First-principles data

compound  space group  case  method  remark  result  experimental value
C12H6O3  C2/c, #15  -  r2SCAN+rVV10  -  energy above hull 368 meV/atom; cohesive energy 5.57 eV/atom; density 1.64 g/cm³  -
LaScNi2Sn2  P-3m1, #164  -  MACE-MPA-0 (machine-learned potential)  -  shear modulus (Hill average) 42.11 GPa; Young's modulus (Hill average) 108.2 GPa; elastic constant C11 169.2 GPa; elastic constant C12 70.06 GPa; elastic constant C13 48.95 GPa; elastic constant C33 108.0 GPa  -
GaB3As3Sb  P3m1, #156  -  B3PW91  -  computed band gap 1.10 eV  -
BiVO3  P21/c, #14  -  r2SCAN+U  -  bulk over shear modulus 2.49; longitudinal sound speed 5.68 km/s; transverse sound speed 2.91 km/s; mean sound speed 3.26 km/s; Debye temperature 423 K; minimum lattice thermal conductivity 1.2 W/(m K)  -
CaBi2F11  Ibam, #72  -  r2SCAN meta-GGA  -  permittivity at 633 nm (ε1) 2.0; permittivity at 633 nm (ε2) 0.06  -
Ca2NiN2  C2/m  -  r2SCAN meta-GGA  -  shear modulus 38.8 GPa; Young's modulus 100 GPa; Poisson ratio 0.30; density 3.68 g/cm³; hydrostatic bulk modulus 78.0 GPa; universal anisotropy index 2.1  -
A15 trivanadium silicide  Pm-3n, #223  -  r2SCAN meta-GGA  -  energy of formation -0.51 eV/atom  formation enthalpy -154.9 kJ/mol (cubic)
LaPdCu  P-6m2, #187  (0001) face, top layer La, then PdCu  r2SCAN meta-GGA  -  work function 2.65 eV  -
ordered PtSe0.25S0.75  I-42m, #121  -  PET-MAD-S 1.6 (machine-learned potential)  -  shear modulus (Hill average) 28.71 GPa; Young's modulus (Hill average) 79.86 GPa; highest zone-centre vibration of the computed cell 445.0 cm⁻¹; energy of mixing from PtS and PtSe in the P42/mmc structure 18.48 meV/atom; Poisson's ratio (Hill average) 0.391  -
Ba3Ag2Ga4  C2/m, #12  -  r2SCAN meta-GGA  -  nearest neighbours (Ag–Ga) 2.60 Å; nearest neighbours (Ba–Ga) 3.44 Å  -
ZnIn3AsTe4  P1, #1  -  r2SCAN+rVV10 and r2SCAN  -  strongest infrared line 159 cm-1; strongest infrared line's intensity 197 km/mol; total infrared intensity 1324 km/mol; highest polar longitudinal frequency 230 cm-1  -
ZrZnAl4  Cmmm, #65  -  r2SCAN meta-GGA  -  electrons per atom (filled shells, Zr 4d) 3.7; band centre from the Fermi level (filled shells, Zr 4d) -2.30 eV; electrons per atom (filled shells, Zn 3d) 9.9; band centre from the Fermi level (filled shells, Zn 3d) -7.70 eV; electrons per atom (filled shells, Al 3p) 2.2; band centre from the Fermi level (filled shells, Al 3p) -4.16 eV  -
EuHf(BO3)2  R-3, #148  -  r2SCAN meta-GGA  -  electrons per atom (filled shells, Eu 5d) 0.7; band centre from the valence band top (filled shells, Eu 5d) -7.23 eV; electrons per atom (filled shells, Eu 4f) 7.0; band centre from the valence band top (filled shells, Eu 4f) -0.07 eV; electrons per atom (filled shells, Hf 5d) 1.7; band centre from the valence band top (filled shells, Hf 5d) -8.07 eV  -
ordered Ba1.5Ca0.5Si  Ibam, #72  T = 600 K  r2SCAN meta-GGA  -  lattice thermal conductivity 0.58 W/(m K); isotopically pure lattice thermal conductivity 0.58 W/(m K); lattice thermal conductivity in 100 nm grains 0.51 W/(m K); lattice thermal diffusivity 0.53 mm²/s; isochoric heat capacity 1.10 MJ/(m³ K); heat capacity weighted anharmonic linewidth percent of frequency 6.1  -
Sr5Sn4  C2/m  -  r2SCAN meta-GGA  -  states at the Fermi level 0.27 per eV per atom  -
Sc3Ni2PdSn3  P-62m, #189  -  r2SCAN meta-GGA  -  wavelength (dip in reflectance) 570 nm; reflectance (dip in reflectance) 51 %  -
PbZnBiH  P3m1, #156  -  PET-OMat-S (machine-learned potential)  -  volume 22.7 Å³/atom  -
Sr6YAl(BO3)6  R-3, #148  -  r2SCAN meta-GGA  -  energy above hull 0.0 meV/atom; cohesive energy 6.49 eV/atom; density 4.25 g/cm³  -
MgCu2SiSe4  Pmn21, #31  -  r2SCAN meta-GGA  -  mean electron mass 0.17 m_e  -
Ba0.5Sr0.5Zr0.5Sn0.5O3/LaLuO3 heterojunction on Ba0.5Sr0.5Zr0.5Sn0.5O3(001)  -  -  a dielectric-dependent hybrid with spin–orbit coupling  -  hole barrier from the first layer into the second -0.902 eV; computed first layer's gap 6.576 eV; computed second layer's gap 6.608 eV  -
FePt2  I4/mmm  -  r2SCAN meta-GGA  -  volume 14.4 Å³/atom  -
LiMn3(HSeO3)6(SeO3)2  R-3, #148  -  r2SCAN+U  -  energy above hull 0.0 meV/atom; density 3.70 g/cm³  -
Cs3SrMg2H9  P-3m1, #164  -  r2SCAN meta-GGA  -  hole mass (in the ab plane) 1.8 m_e; hole mass (along c) 1.9 m_e  -
rhodochrosite (manganese carbonate)  -  -  revPBE+D3  D3 may have made this false  isotropic shear modulus 43.5 GPa; isotropic Young's modulus 114 GPa; isotropic Poisson's ratio 0.309; elastic constant C11 198 GPa; elastic constant C12 84.5 GPa; elastic constant C13 65.1 GPa  C11 224 GPa (Brillouin scattering), C12 93 GPa (Brillouin scattering), C13 76 GPa (Brillouin scattering)
Sc5Pd6Ga  Immm  -  r2SCAN meta-GGA  -  wavelength (dip in reflectance) 410 nm; reflectance (dip in reflectance) 28 %  -
Os(0001) on GaN(10−10) (wurtzite structure)  -  -  r2SCAN+rVV10 with HSE06 band edges  -  electron barrier 1.50 eV  -
AuO  C2/c  at 600 K  r2SCAN meta-GGA  -  lattice thermal conductivity (a) 8.0 W/(m K); lattice thermal conductivity (b) 3.1 W/(m K); lattice thermal conductivity (c) 9.0 W/(m K)  -
SmFeGe2O7  P21/c, #14  -  r2SCAN+U  -  mean Bader basin volume (Sm) 14.8 Å³; mean Bader basin volume (Fe) 8.6 Å³; mean Bader basin volume (Ge) 7.8 Å³; mean Bader basin volume (O) 13.9 Å³  -
CsMoHP2O9  P21/c, #14  -  r2SCAN shifted to the HSE06 gap  -  refractive index at long wavelengths 1.68; electronic permittivity 2.83; refractive index at 589 nm 1.71; birefringence at long wavelengths 0.103; birefringence at 589 nm 0.109; Abbe number 36  -
YAgZn  P-6m2, #187  at the lattice parameters of YAgAl  HSEsol+SOC  -  computed band gap 0.00 eV  -
Ga4SnS7  Pc, #7  -  r2SCAN meta-GGA  signs depend on the cell's orientation  piezoelectric strain coefficient (d11) 0.4 pC/N; piezoelectric strain coefficient (d12) 0.5 pC/N; piezoelectric strain coefficient (d13) -0.2 pC/N; piezoelectric strain coefficient (d15) 2.8 pC/N; piezoelectric strain coefficient (d24) -0.4 pC/N; piezoelectric strain coefficient (d26) 3.0 pC/N  -
α-tin selenide  Pnma, #62  In at the Sn position (In_Sn)  HSE06 hybrid DFT  -  transition level above valence band (+1/0) 0.34 eV; transition level below conduction band (+1/0) 0.70 eV; transition level above valence band (0/-1) 0.35 eV; transition level below conduction band (0/-1) 0.69 eV  -